Formula	Functional	Volume [Å³ per atom]	experiment
diyttrium carbide electride	PET-OMat-S (machine-learned potential)	22.9	volume 22.71 Å³/atom (diffraction)